Formula & Symmetry & Method & Remark & net magnetization [μB/atom] & experiment \\
\hline
MnCo2Al & Fm-3m & r2SCAN-L & - & 1.01 & saturation moment per atom 0.99 μB (polycrystal, 5 K, SQUID magnetometry) \\
Nb5MoSb2 & P-4m2 & DFT-r2SCAN & - & 0.00 & - \\
chromium uranium oxide (CrUO4) & Pbcn & r2SCAN+U & - & 0.67 & - \\
magnesium tungsten molybdenum nitride (MgW2MoN6) & P63/mmc & DFT-r2SCAN & - & 0.00 & - \\
intermetallic ScMn7Fe5 & Cm & DFT-r2SCAN & - & 1.08 & - \\
PdSbF6 & Fm-3m & DFT-r2SCAN & - & 0.13 & - \\
silver copper chloride (Ag2Cu2Cl5) & P21/m & r2SCAN+U+rVV10 & - & 0.00 & - \\
Cs2MoF5 & P4/mmm & DSH & not the ground state & 0.38 & - \\